First-principles data

- t-hafnium oxide, (100)-plane biaxial strain: +2.4%: PET-MAD-S 1.6+D3(BJ) (machine-learned potential) strain energy 11.95 meV/atom, direction-averaged in-plane stress σ_ip (positive for tension) 6.698 GPa
- GdCuO₂, film, in (11-20) orientation,, slab thickness of about 7 Å, surface indexed in the ordered cell: DFT-HSE06 IP 4.68 eV
- half-Heusler TbPtSb, N atom occupying a Sb lattice site (NSb): r2SCAN with HSE06 band edges N_unpaired (q = 0) 0.00, N_unpaired (q = -1) 1
- orthorhombic SrIn₂Se₂S₂ (Cccm), n-type carriers: r2SCAN + SOC Seebeck coefficient (1e+18 cm⁻³ doping, 300 K) -398 μV K⁻¹, Seebeck coefficient (1e+19 cm⁻³ doping, 300 K) -231 μV K⁻¹, Seebeck coefficient (1e+20 cm⁻³ doping, 300 K) -129 μV K⁻¹
- tetragonal In₂GeTe₄ (I-42m): r2SCAN + SOC (remark: The undoped crystal's own electrons and holes change the coefficient by 10 μV/K or more up to 10¹⁹ per cm³ at 300 K, up to 10²⁰ at 600 K and up to 10²⁰ at 900 K, and the second set's often at heavier doping and lower temperature too. Those values, of which some even have their sign reversed, hang on the gap, and on giving electrons and holes the same relaxation time. r2SCAN usually makes a gap too narrow. HSE06 gives these bands a gap of 0.29 eV) intrinsic Seebeck coefficient at 300 K -35 μV K⁻¹, intrinsic Seebeck coefficient at 600 K -37 μV K⁻¹, intrinsic Seebeck coefficient at 900 K -37 μV K⁻¹
- Cs2S (Pnma), electrons: r2SCAN + SOC maximum PF/τ at 300 K 4.3 ×10¹⁰ W/(m K² s), maximum PF/τ at 600 K 13 ×10¹⁰ W/(m K² s), maximum PF/τ at 900 K 22 ×10¹⁰ W/(m K² s)
- Sc3SbTe2 (Immm): r2SCAN+rVV10 volume-specific absorption cross-section σ_abs/V of a small sphere in H₂O (400–700 nm) 13 μm²/μm³, volume-specific absorption cross-section σ_abs/V of a small sphere in H₂O (700–1350 nm) 15 μm²/μm³
- orthorhombic Ca₅Ga₆O₁₄ (Cmc2₁), T/K = 300: DFT-r2SCAN lattice thermal conductivity 2.3 W/mK, lattice thermal conductivity κ_l in the absence of isotopic disorder 2.3 W/mK, κ_L at 100 nm grain size 1.8 W/mK, lattice thermal diffusivity (D_lat) 0.96 mm²/s, isochoric heat capacity Cv 2.36 MJ/(m³ K), mode-heat-capacity-weighted average anharmonic linewidth as a percentage of frequency 3.0
- cubic NbW (Fd-3m), -1% strain applied along the [001] axis: PET-OMat-S (machine-learned potential) strain energy 1.179 meV/atom, applied uniaxial stress (σ > 0 for tension) -2.218 GPa
- rhombohedral KErS₂ (R-3m): r2SCAN+rVV10 K/μ 1.53, speed of longitudinal sound waves 4.63 km/s, v_t 2.74 km/s, average speed of sound 3.03 km/s, Debye characteristic temperature 309 K, κ_min 0.66 W/mK
- film of I4/mmm SrGa₄(101) on R-3m GeSb₂Te₄(0001): r2SCAN+rVV10 minimum distance across the interface d_min 2.68 angstrom, dipole-induced potential shift at the interface -2.16 eV
- rhombohedral Sc₃Hf₅N₈ (R-3m): DFT-r2SCAN V_zz at the Sc nucleus 0.02 ×10²¹ V/m²
- Li8Bi2Te (Immm): DFT-r2SCAN volume 20.2 A^3/atom
- tetragonal V₂MnNiIr₂Al₂ (P-4m2): DFT-r2SCAN magnetic moment per atom 0.02 μB per atom
- Ca2CuGe6 (Amm2): DFT-r2SCAN volume-specific absorption cross-section σ_abs/V of a small sphere in H₂O (400–700 nm) 16 μm²/μm³, volume-specific absorption cross-section σ_abs/V of a small sphere in H₂O (700–1350 nm) 3.1 μm²/μm³
- tetragonal Ti₂Rh (I4/mmm): DFT-r2SCAN resistivity temperature coefficient α at 300 K 0.39 % per K, electrical resistivity at 77 K 0.95 μΩ·cm, electrical resistivity ρ at 300 K of a 8 nm wire oriented along the most favourable of the three axes 27 μΩ·cm, current-weighted electron mean free path at 300 K 16 nm, Drude scattering time τ at 300 K 31 fs, carrier thermal conductivity at 300 K according to the Wiedemann–Franz law 75 W/mK
- orthorhombic Cr₂FeIr₆ (Fmmm): DFT-r2SCAN plasma frequency 3.99 eV, root-mean-square Fermi velocity 3.45 ×10⁵ m/s, product of resistivity and mean free path 12.0 ×10⁻¹⁶ Ω m², minimum unscreened plasma frequency 3.16 eV, maximum plasma energy ħω_p 4.86 eV, resistivity–mean free path product along the best axis 8.62 ×10⁻¹⁶ Ω m²
- dolomite-type BaSn(BO₃)₂, T/K = 300: DFT-r2SCAN lattice thermal conductivity 4.3 W/mK, lattice thermal conductivity κ_l in the absence of isotopic disorder 4.3 W/mK, κ_L at 100 nm grain size 3.1 W/mK, lattice thermal diffusivity (D_lat) 2.1 mm²/s, isochoric heat capacity Cv 2.08 MJ/(m³ K), mode-heat-capacity-weighted average anharmonic linewidth as a percentage of frequency 2.3 [observed: thermal conductivity = 5.3 W/(m K) (dolomite type, ceramic)]
- rhombohedral Sr₂AgO₂Cl (R-3m): PBEsol ΔSCF, scaled to measurement estimated energy of the first Ce³⁺ 4f–5d absorption band 3.08 eV
- SrUO4 (R-3m): DFT-r2SCAN optical dielectric constant 5.63, ionic part of the relative permittivity 13.7, n 2.37, birefringence 0.370, reflectance in the transparent region below the gap 0.166, α_el 11.9 Å³ per formula unit
- Sn5Te6 (C2/m): r2SCAN+rVV10 Sn 5s orbital occupancy per atom 1.8, occupied Sn 5s band center relative to the Fermi level -6.37 eV, Sn 5p orbital occupancy per atom 2.1, Te 5s orbital occupancy per atom 1.8, occupied Te 5s band center relative to the Fermi level -11.22 eV, Te 5p orbital occupancy per atom 4.3
- alpha-Al2O3 (R-3c), Ga on Al's site: DFT-r2SCAN (remark: some electrons of Ga_Al(-2) may be the host's own) (0/2−) charge transition level above the VBM 6.73 eV
- monoclinic TiV₂Se₄ (C2/m): DFT-r2SCAN volume 19.8 A^3/atom
- trigonal CoNi (P-3m1): DFT-r2SCAN modulus of rigidity (G) 105 GPa, E-modulus 271 GPa, Poisson's ratio ν 0.29, calculated density 9.21 g/cm^3, bulk modulus −V(∂P/∂V) 220 GPa, universal anisotropy 0.27 [observed: CoNi (fcc, Fm-3m): shear modulus = 69.6 GPa, Young's modulus = 183.4 GPa (tensile test)]
- monoclinic Sc₆InGa₂S₃ (C2/m): DFT-r2SCAN unit-cell parameter a 6.187 angstrom, lattice constant b 10.72 angstrom, unit cell dimension c 7.438 angstrom, calculated density 4.345 g/cm^3, average nearest-neighbor distance 2.634 angstrom, conventional-cell β 106.2 degrees
- V6GeSn (Pm-3): HLE17 N(E) within ~0.2 eV of E_F 1.548 states/eV per atom
- orthorhombic Rb₂NaInO₃ (Cmme): DFT-r2SCAN energy above the convex hull 26 meV/atom, cohesive energy per atom 3.48 eV atom⁻¹, calculated density 4.37 g/cm^3
- C8H8HgN4S2 (Fdd2): r2SCAN+rVV10 H 1s orbital occupancy per atom 0.7, occupied H 1s band center relative to the valence band maximum -5.14 eV, S 3p orbital occupancy per atom 4.3, occupied S 3p band center relative to the valence band maximum -2.77 eV
- tetragonal Zn₂SnSiP₄ (I-4): DFT-r2SCAN C16 -0.9 GPa
- Ta2W3S9Se (R3m), neutral S vacancy (site 5 of 9), 45-atom cell: DFT-HSE06 N(E) within ~0.4 eV of E_F 0.175 states/eV per atom
- monoclinic Li₅OsO₅ (C2/m): DFT-r2SCAN energy above the convex hull 0.0 meV/atom, cohesive energy per atom 4.61 eV atom⁻¹, calculated density 4.94 g/cm^3, formation energy with SOC -1.866 eV atom⁻¹
- NaAlSe2O8 (C2/m): DFT-r2SCAN conduction-band effective mass 0.56 m_0